[SevenNet-l3i5 (machine-learned potential)] Pt₂Ag₃ [No. 71]: min. optical phonon freq. at Γ (imag. as negative) = 38.11 1/cm
[PBEsol] MgB₂SeS₃ [No. 8], +2.25% biaxial (100) strain at constant perpendicular cell length: min. optical phonon freq. at Γ (imag. as negative) = 75.38 1/cm
[PBEsol] alpha-V2O5 [Pmmn]: min. optical phonon freq. at Γ (imag. as negative) = 63.02 1/cm, mean clamped-ion dielectric constant = 5.457, static refractive index n(0) averaged over directions = 2.336; vs observed: electronic permittivity 4, refractive index 2.42
[r2SCAN] Zr4Cr [R-3m]: min. optical phonon freq. at Γ (imag. as negative) = 102.0 1/cm
[r2SCAN] Mn2NiPt9 [P-3m1]: min. optical phonon freq. at Γ (imag. as negative) = -33.73 1/cm
[r2SCAN] GaAl₂BP₄ [No. 25]: min. optical phonon freq. at Γ (imag. as negative) = 108.3 1/cm, directionally averaged lattice thermal conductivity κL at 300 K = 35.76 W/(m·K), average lattice thermal conductivity of the isotopically pure crystal at 300 K = 36.66 W/(m·K)
[PBEsol] foordite (tin niobate), -4.5% biaxial (001) strain at constant perpendicular cell length: min. optical phonon freq. at Γ (imag. as negative) = 70.42 1/cm, mean clamped-ion dielectric constant = 7.591, static refractive index n(0) averaged over directions = 2.755
[WC] FeSi2 [Fm-3m], +3.6% biaxial strain in the (001) plane, other dimensions held (remark: doubtful: differences from other cells or methods may come from unequal k-meshes, smearings or other settings): min. optical phonon freq. at Γ (imag. as negative) = 255.3 1/cm
[r2SCAN] ordered Ba₀.₅Ca₀.₅HgAl [No. 164]: min. optical phonon freq. at Γ (imag. as negative) = 58.98 1/cm
[r2SCAN] CdSnPAs [No. 24]: min. optical phonon freq. at Γ (imag. as negative) = 51.12 1/cm, directionally averaged lattice thermal conductivity κL at 300 K = 11.97 W/(m·K), average lattice thermal conductivity of the isotopically pure crystal at 300 K = 12.28 W/(m·K)
[HSE06] D019 MoIr₃, +1.5% biaxial (0001) strain at constant perpendicular cell length: min. optical phonon freq. at Γ (imag. as negative) = 96.47 1/cm
[PBEsol] magnesium cyanamide [No. 166], under uniaxial strain of +3% in the [0001] direction: min. optical phonon freq. at Γ (imag. as negative) = 244.4 1/cm, directionally averaged lattice thermal conductivity κL at 300 K = 23.26 W/(m·K), in-plane (⊥ c) lattice thermal conductivity at 300 K = 20.45 W/(m·K), average lattice thermal conductivity of the isotopically pure crystal at 300 K = 24.13 W/(m·K)
[PET-OMat-S (machine-learned potential)] Sc₂ZrAl₆ [No. 191]: min. optical phonon freq. at Γ (imag. as negative) = 126.3 1/cm
[PBEsol] RuGa2 [Fddd]: min. optical phonon freq. at Γ (imag. as negative) = 79.03 1/cm, directionally averaged lattice thermal conductivity κL at 300 K = 7.980 W/(m·K), average lattice thermal conductivity of the isotopically pure crystal at 300 K = 8.220 W/(m·K); vs observed: thermal conductivity 7 W/(m K) (polycrystal, 95% dense, 295 K, laser flash)
[HSE06] TiNbMo₄ [No. 216]: min. optical phonon freq. at Γ (imag. as negative) = 168.2 1/cm
[HSE12] ZrSi2-type hafnium disilicide: min. optical phonon freq. at Γ (imag. as negative) = 112.0 1/cm
[HSE06] ordered Cd₀.₂₅Zn₀.₇₅O [No. 160], biaxial ε∥ = -2.4%, (11-20) plane: min. optical phonon freq. at Γ (imag. as negative) = 42.09 1/cm
[PBEsol] Ti₂NbSn [No. 123]: min. optical phonon freq. at Γ (imag. as negative) = 143.0 1/cm, phonon contribution to the basal-plane electrical resistivity at 300 K = 24.82 μΩ cm, phonon resistivity ρph parallel to c at T = 300 K = 34.91 μΩ cm, λ = 0.381, electron mean free path λ (300 K) = 4.737 nm
[SevenNet-l3i5 (machine-learned potential)] SrZrGe2O7 [C2]: min. optical phonon freq. at Γ (imag. as negative) = 49.68 1/cm
[optB88-vdW] SnMg₃O₄ [No. 115]: min. optical phonon freq. at Γ (imag. as negative) = -48.99 1/cm
[PBEsol] Rb2HOBr [P21/m], +0.5% uniaxial strain along [001]: min. optical phonon freq. at Γ (imag. as negative) = 33.10 1/cm, mean clamped-ion dielectric constant = 2.607, static refractive index n(0) averaged over directions = 1.615
[rigid-ion Morse (force field)] rutile tin dioxide, sheared by +1.2% between the [001] and [110] axes: min. optical phonon freq. at Γ (imag. as negative) = 171.6 1/cm
[r2SCAN] Ga₂Al₂BN₅ [No. 44]: min. optical phonon freq. at Γ (imag. as negative) = 94.28 1/cm
[HSE06] ZnTaN₂ [No. 141]: min. optical phonon freq. at Γ (imag. as negative) = 97.51 1/cm
[HSE06] open-framework Si (Si24) [Cmcm], +0.5% biaxial strain in the (010) plane: min. optical phonon freq. at Γ (imag. as negative) = 62.51 1/cm
[r2SCAN] PbTi₂O₅ [No. 59], under 6 GPa pressure: min. optical phonon freq. at Γ (imag. as negative) = 31.00 1/cm, mean clamped-ion dielectric constant = 5.935, static refractive index n(0) averaged over directions = 2.436
[MACE-MPA-0 (machine-learned potential)] Co3Ga2 [P4/mmm]: min. optical phonon freq. at Γ (imag. as negative) = 78.80 1/cm
[r²SCAN+D3(BJ)] PoCl [C2/m], +1.5% biaxial strain in the (001) plane: min. optical phonon freq. at Γ (imag. as negative) = 31.73 1/cm
[PBEsol] CsIrTe₂ [No. 194]: min. optical phonon freq. at Γ (imag. as negative) = 26.40 1/cm
[MACE-MPA-0 (machine-learned potential)] MnRh₂Ga [No. 225], under uniaxial strain of +0.75% in the [001] direction: min. optical phonon freq. at Γ (imag. as negative) = 180.6 1/cm
[SevenNet-l3i5 (machine-learned potential)] Fe₅PbAl₄ [No. 123]: min. optical phonon freq. at Γ (imag. as negative) = 46.20 1/cm
[PBEsol] HfTa₂Nb₃C₆ [No. 123]: min. optical phonon freq. at Γ (imag. as negative) = 92.54 1/cm, phonon contribution to the basal-plane electrical resistivity at 300 K = 21.16 μΩ cm, phonon resistivity ρph parallel to c at T = 300 K = 18.21 μΩ cm, λ = 0.748, electron mean free path λ (300 K) = 4.350 nm